DFT results

We ran LDA on trigonal AlTi (space group P-3m1) (periodic 4/4 multilayer) and found that its electronic DOS in a window of about ±0.4 eV centered on the Fermi energy is 0.871 states/eV per atom.

When monoclinic AuCsS3 (space group C2/c) is calculated with r2SCAN+rVV10, the mean atomic volume is 29.1 Å3/atom.

We ran PBEsol on monoclinic As2Ca6I3P (space group C2/m) and found that its average distance from P to its 6 nearest neighbors is 2.831 angstrom and its average distance from As to its 6 nearest neighbors is 2.884 angstrom.

We ran PBE on cubic BN (space group F-43m) (+1.2% uniaxial deformation along [001]) and found that its mean atomic volume is 6.0 Å3/atom. As measured, unstrained BN (F-43m) has a volume of 5.91 Å³/atom (diffraction).

When rhombohedral LuNaO6Ti2 (space group R3) is calculated with HSE06, the calculated Eg (direct) is 5.38 eV, the theoretical density is 5.56 g/cc and the decomposition energy (negative if stable) is 4 meV/atom.

We ran r2SCAN+D4 on triclinic B4H4S6 (space group P-1) and found that its theoretical density is 1.65 g/cc and its decomposition energy (negative if stable) is 145 meV/atom.

We ran r2SCAN+rVV10 on orthorhombic PdSSi (space group Pca21) and found that its theoretical density is 5.66 g/cc, its decomposition energy (negative if stable) is 140 meV/atom and its cohesion energy is 4.70 eV per atom.

We ran r2SCAN+rVV10 on orthorhombic Cr2O3Sr (space group Cmmm) and found that its mean atomic volume is 13.3 Å3/atom.

When A-site-ordered perovskite Cu3LaO12Ru4 is calculated with r²SCAN, the net magnetization is 0.20 μ_B/atom.

When cubic La3Sn (space group Pm-3m) is calculated with r2SCAN+rVV10, the theoretical density is 7.07 g/cc, the decomposition energy (negative if stable) is -21 meV/atom, the cohesion energy is 4.62 eV per atom and the DOS at the Fermi level is 1.26 per eV per atom.

We ran PBEsol on L12 Ag3Mg (under biaxial strain of -0.8% in the (001) plane) and found that its mean atomic volume is 16.9 Å3/atom. As measured, unstrained Ag3Mg (Pm-3m) has a volume of 17.34 Å³/atom (diffraction).

When SrGe2 (space group P4332) is calculated with r²SCAN, the net magnetization is 0.00 μ_B/atom.

When hexagonal AsKZn (space group P63/mmc) (+1% uniaxial deformation along [0001]) is calculated with PBEsol (remark: without LO-TO splitting), the highest optical phonon frequency at Γ is 243 cm^-1.

When monoclinic GeF2·H2O (space group P21) is calculated with r2SCAN+D4, the calculated electronic band gap is 4.79 eV.

We ran r²SCAN on tetragonal MnN2Sb4Th3 (space group P4/nmm) and found that its energy of the lowest non-ferromagnetic order relative to the ferromagnetic state is -332 meV per magnetic atom.

When SrNi2As2 (space group I4/mmm) is calculated with a learned potential, quasi-harmonic to first order, on a structure that the potential relaxed and DFT didn't, the orientationally averaged coefficient of linear thermal expansion α at 300 K from a machine-learned interatomic potential is 21.4 ×10⁻⁶ K⁻¹, the MLIP-predicted mode-averaged Gruneisen parameter at T = 300 K is 1.96, the thermal pressure coefficient at 300 K from a machine-learning potential is 4.42 MPa/K, the linear thermal expansion coefficient along the a axis at 300 K from a machine-learning potential is 17.9 ×10⁻⁶ K⁻¹, the b-axis CTE at 300 K (ML potential) is 17.9 ×10⁻⁶ K⁻¹ and the thermal expansion coefficient along the c axis at 300 K from a machine-learned potential is 28.3 ×10⁻⁶ K⁻¹.

We ran r²SCAN on orthorhombic BeCuMg (space group Imma) and found that its incompressibility is 99 GPa.

When hexagonal HSeY (space group P-6m2) (+1.6% uniaxial deformation along [11-20]) is calculated with PBEsol, the isotropic shear modulus μ (Hill approximation) is 68.63 GPa, the Young's modulus (Voigt–Reuss–Hill average) is 163.1 GPa, the strain-induced change in total energy is 1.949 meV/atom, the uniaxial stress (+ tensile, − compressive) is 2.525 GPa and the Poisson's ratio (Voigt–Reuss–Hill average) is 0.188.

We ran PBE on zinc-blende AlAs (space group F-43m) and found that its hole effective mass (harmonic mean over directions) is 0.226 m₀.

We ran r²SCAN on rhombohedral C3Hg2Ti5 (space group R-3m) and found that its incompressibility is 153 GPa.

When orthorhombic CaGe (space group Cmcm) is calculated with r²SCAN, the mean atomic volume is 24.6 Å3/atom.

When MgCN2 (space group R-3m) is calculated with PBE0@PBE, the calculated electronic band gap is 5.78 eV.

We ran r2SCAN, for the best-conducting or the mean polarisation on cubic HfMgRh2 (space group Fm-3m) (remark: above a zero of ε1 at 0.48 eV that is too damped to count) and found that its energy of the lowest-lying plasmon mode for the most conducting or the mean polarization is 13.62 eV.

We ran a learned potential, on a structure that the potential relaxed and DFT didn't on Sc6Co7Ni16 (space group Fm-3m) and found that its MLIP-relaxed volume (no DFT relaxation) is 12.81 Å3/atom, its MLIP formation energy (MLIP-relaxed structure, no DFT relaxation) is -0.291 eV per atom and its energy relative to competing phases from a machine-learning potential, on a geometry optimized with the potential but not with DFT is 52 meV/atom.

When tetragonal AlAs4CuGe2 (space group I-4) is calculated with a calculation of effective masses (r2SCAN on HSE06's structure, without spin-orbit coupling), the energy separation between the VBM and the opposite-spin valence band edge is 0.00 eV and the r2SCAN mean effective mass m* of the heavier carrier type is 0.36 m₀.

When cubic H6IrK2Tl (space group Fm-3m) (start: HSE06) is calculated with G0W0 from HSE06, the smallest direct quasiparticle gap from G0W0 on top of HSE06 is 3.64 eV and the difference between the lowest direct and fundamental band gaps (E_dir − Eg) from G₀W₀ on top of HSE06 is 0.03 eV.

We ran phonons alone in r2SCAN, at 300 K on NiPtCuGa (space group P4/nmm) and found that its r2SCAN electron mean free path at 300 K is 23.1 nm.

We ran r2SCAN+U on MnB2O4 (space group Pc) and found that its theoretical density is 3.79 g/cc.

We ran PBE+D3(BJ) on an isolated sheet of monoclinic MoNbS4 (space group Cm) (2 ML) and found that its cleavage energy Ecl is 0.62 J m⁻².

When tetragonal AuK2 (space group I4/mcm) is calculated with r²SCAN, the mean atomic volume is 40.5 Å3/atom.

When orthorhombic CuF8V (space group P21212) is calculated with r2SCAN+U, the theoretical density is 3.80 g/cc and the decomposition energy (negative if stable) is 19 meV/atom.

When cubic FeReTi2 (space group Fm-3m) is calculated with PBE, the net magnetization is 0.10 μ_B/atom.